DFT results

With r2SCAN, we obtain for Ti5Ga3 (P6_3/mcm, No. 193) a plasma frequency of 1.87 eV, a rms Fermi velocity of 2.23 ×10⁵ m/s, a resistivity times mean free path of 34.1 ×10⁻¹⁶ Ω m², a lowest plasma frequency of 1.57 eV, a highest plasma frequency of 2.34 eV and a resistivity times mean free path along best axis of 26.0 ×10⁻¹⁶ Ω m².
With r2SCAN+rVV10, we obtain for La5PTe4 (I4/mmm, No. 139) an absorption of a small sphere in water (400 to 700 nm) of 12 μm²/μm³ and an absorption of a small sphere in water (700 to 1350 nm) of 23 μm²/μm³.
With r2SCAN, we obtain for Sr3Au2Ge2 (C2/m, No. 12) a mean Bader charge (Sr) of 1.38 e, a mean Bader charge (Au) of -0.97 e and a mean Bader charge (Ge) of -1.11 e.
Calculations on KGaGeO4 (I-4, No. 82) with r2SCAN yield a shear modulus (Hill average) of 22.51 GPa, a Young's modulus (Hill average) of 58.38 GPa, an elastic constant C11 of 111.1 GPa, an elastic constant C12 of 25.33 GPa and an elastic constant C13 of 33.20 GPa.
Calculations on In2Ga4O9 (P-3c1, No. 165) (for T = 600 K) with r2SCAN yield a frequency below which heat is carried (50%) of 71 cm-1 and a frequency below which heat is carried (90%) of 188 cm-1.
With MACE-MPA-0 (machine-learned potential), we obtain for U3O8 (triuranium octoxide) (Cmcm, No. 63) a volume of 15.6 Å³/atom. Experimentally, U3O8 (Cmcm) has a volume of 15.27 Å³/atom (diffraction).
Calculations on HfPt7 (I4/mmm, No. 139) with r2SCAN yield a plasma frequency of 3.99 eV, a rms Fermi velocity of 3.19 ×10⁵ m/s, a resistivity times mean free path of 12.3 ×10⁻¹⁶ Ω m², a lowest plasma frequency of 2.66 eV, a highest plasma frequency of 4.51 eV and a resistivity times mean free path along best axis of 10.1 ×10⁻¹⁶ Ω m².
With r2SCAN with HSE06 band edges, we obtain for tin at the bismuth position (SnBi) in BiScO4 (Cmmm, No. 65) (remark: further charges may be stable) a zero phonon line (electron capture at charge 0) of 1.12 eV, a relaxation energy (electron capture at charge 0) of 0.77 eV, a mean phonon energy (electron capture at charge 0) of 49 meV, a lower bound on the Huang Rhys factor (electron capture at charge 0) of 15.7 and a classical barrier to nonradiative capture (electron capture at charge 0) of 0.04 eV.
Calculations on K2NaPu3O12 (R-3m, No. 166) with r2SCAN+U yield a mean Bader charge (K) of 0.91 e, a mean Bader charge (Na) of 0.92 e, a mean Bader charge (Pu) of 2.80 e and a mean Bader charge (O) of -0.93 e.
With r2SCAN, we obtain for Sr7Au3 (P6_3mc, No. 186) an electrons per atom (filled shells, Au 5d) of 9.9 and a band centre from the Fermi level (filled shells, Au 5d) of -4.74 eV.
With LAK, we obtain for SrGeS2 (P4/mmm, No. 123) a volume of 25.2 Å³/atom.
With r2SCAN, we obtain for Ca2Hf3S8 (C2/m, No. 12) (for T = 600 K) a cubic forces at classical thermal displacements percent of harmonic of 26, a four phonon percent of heat carrying phonons scattering of 12 and a tunnelling percent of conductivity of 13.
Calculations on CaMg2Ga6 (Immm, No. 71) with r2SCAN yield a states at the Fermi level per eV per atom of its element (Ca 3d) of 0.19, a states at the Fermi level per eV per atom of its element (Ga 4s) of 0.025 and a states at the Fermi level per eV per atom of its element (Ga 4p) of 0.30.
Calculations on Ni4Cu3Si (I4/mmm, No. 139) with r2SCAN yield a net moment of 0.00 μB/atom.
With r2SCAN, we obtain for sulfur at the oxygen position (SO) in amorphous O71.43Nb28.57 (averaged over sites) (remark: the same calculation in HSE06 failed its lab check; a learned potential made the glass) a transition level above valence band (+2/+1) of 2.48 eV, a transition level above valence band (+1/0) of 1.25 eV, a transition level above valence band (0/-1) of 3.15 eV and a transition level above valence band (+2/0) of 1.86 eV.
With HSE06, we obtain for a neutral tantalum-on-hafnium antisite (TaHf) (site 2 of 2) in Hf3Ta2NbC6 (P-3m1, No. 164) (36-atom cell, chemical potentials of the pure elements) (remark: doubtful: it includes the strain energy of another functional's geometry) a defect formation energy of 0.78 eV.